Calculated properties

Within rev-vdW-DF2, MoSnS2Se2 (P3m1, trigonal) is found to have a mean atomic volume of 22.0 A^3/atom.

Within r²SCAN+rVV10, tarbuttite (zinc hydroxyphosphate) is found to have a mean atomic volume of 10.6 A^3/atom. As measured, it has a volume of 10.82 Å³/atom (diffraction).

Within r2SCAN meta-GGA, AuLaSe2 (Pbcm, orthorhombic) is found to have a mean atomic volume of 25.3 A^3/atom.

Within PET-MAD-S 1.6+D3(BJ) (machine-learned potential), zinc-blende gallium arsenide is found to have a mean atomic volume of 22.4 A^3/atom. Experiment gives GaAs (F-43m) a volume of 22.59 Å³/atom (diffraction).

Lu2GeTe4 (Fd-3m, cubic) was studied in r²SCAN+rVV10, where its mean atomic volume equals 34.0 A^3/atom.

alpha-tantalum was studied in DFT (PBEsol), where its mean atomic volume equals 17.7 A^3/atom. In experiments on it, the volume is 18.06 Å³/atom (diffraction).

TaTiGe2 (Pmmm, orthorhombic) was studied in PET-OMat-S (machine-learned potential), where its mean atomic volume equals 16.5 A^3/atom.

AlScN2 (R3m, rhombohedral) (+0.8% axial strain in the [1-100] direction) was studied in PET-MAD-S 1.6 (machine-learned potential), where its mean atomic volume equals 12.5 A^3/atom.

Au3InSe4 (Ibam) was studied in r²SCAN+rVV10, where its mean atomic volume equals 26.4 A^3/atom.

Within DFT (PBEsol), calcium bismuthide (P-3m1, trigonal) is found to have a mean atomic volume of 33.8 A^3/atom.

Within PET-OMAD-S (machine-learned potential), NaCl-type barium sulfide (at 6 GPa) is found to have a mean atomic volume of 28.7 A^3/atom. Experimentally, BaS (Fm-3m) at ambient pressure has a volume of 32.58 Å³/atom (diffraction).

Within r²SCAN+U, yttrium borate (Cmcm, orthorhombic) is found to have a mean atomic volume of 12.2 A^3/atom.

Nb2WC3 (P63/mcm) was studied in r2SCAN meta-GGA, where its mean atomic volume equals 11.4 A^3/atom.

Within r²SCAN+D4, AlPBr4Cl4 (P-4m2) is found to have a mean atomic volume of 30.0 A^3/atom.

ScCdLiO3 (Imm2, orthorhombic) was studied in HSE06 hybrid DFT, where its mean atomic volume equals 11.4 A^3/atom.

Within DFT (PBEsol), VMoC (P3m1, trigonal) is found to have a mean atomic volume of 11.4 A^3/atom.